DFT results

We ran CHGNet 0.3.0 (machine-learned potential) on silver tantalate [C2/m] (external pressure of 3 GPa) and found that its volume is 13 Å³ per atom. Measurements on AgTaO3 (R3c) at ambient pressure find a volume of 12.10 Å³/atom (diffraction).

We ran r2SCAN on Rh₄Ir₂Pt₃ [C2/m] and found that its formation energy is 0.0 eV per atom.

When InAlN2 [R-3m] (at 7.5 GPa) is calculated with r2SCAN-L, the volume is 10 Å³ per atom.

We ran r2SCAN on CrRh₈Pt₂ [C2/m] and found that its states at the Fermi level per eV per atom of its element (Cr 3d) is 0.81, its states at the Fermi level per eV per atom of its element (Rh 4d) is 1.11 and its states at the Fermi level per eV per atom of its element (Pt 5d) is 0.79.

We ran HSE06 on lithium gallium selenide [P2/m] and found that its calculated least direct gap is 2.26 eV. Experimentally, LiGaSe2 (Pna21) has a band gap of 3.13 eV (295 K, optical transmittance).

When YGe on AlP(001) is calculated with r2SCAN with HSE06 band edges (remark: this method failed its lab check), the electron barrier is 0.17 eV and the hole barrier is 2.09 eV.

When the (101) surface of chalcopyrite CuAlS2 [I-42d] is calculated with r2SCAN+rVV10, the surface semilocal electron affinity is 3.38 eV and the surface semilocal ionisation energy is 5.60 eV.

When Zr₃SiN [Cmcm] (wavelength: 633, thickness: 10) is calculated with r2SCAN, for the best-conducting or the mean polarisation (remark: above a zero of ε1 at 1.46 eV that is too damped to count), the energy of the lowest plasmon for the best-conducting or the mean polarisation is 17.07 eV.

We ran r2SCAN on HfZr₂C₂ [C2/c] and found that its volume is 15 Å³ per atom.

When La6SnGe2Te3 [C2/m] is calculated with HSE06, the calculated band gap is 0.0 eV.

We ran r2SCAN on TiRhAs [F-43m] and found that its energy above hull is 0.0 meV/atom, its cohesive energy is 5.34 eV/atom and its density is 7.47 g/cm³.

When Y4CuTe3 [Cmmm] is calculated with r2SCAN+rVV10, the colour CIELAB (L*) is 57, the colour CIELAB (a*) is 8, the colour CIELAB (b*) is -7 and the colour CIELAB (C*) is 11.

When AlNbF₈ [Amm2] is calculated with GW (G0W0 from PBEsol), the calculated band gap is 9.7 eV.

We ran r2SCAN on Ni₈BAs₂ [C2/m] and found that its electrons per atom (filled shells, Ni 3d) is 8.9, its band centre from the Fermi level (filled shells, Ni 3d) is -2.01 eV, its electrons per atom (filled shells, B 2p) is 2.8, its band centre from the Fermi level (filled shells, B 2p) is -4.50 eV, its electrons per atom (filled shells, As 4s) is 1.6 and its band centre from the Fermi level (filled shells, As 4s) is -13.03 eV.

When the (100) La₃IrAu surface [Cmcm] (8.3 Å thick film) is calculated with HSE06, the calculated band gap is 0.0 eV.

We ran r2SCAN+U on CrSnAsO6 [P42nm] and found that its mean on site force constant (Cr) is 367 N/m, its mean on site force constant (Sn) is 449 N/m, its mean on site force constant (As) is 501 N/m and its mean on site force constant (O) is 270 N/m.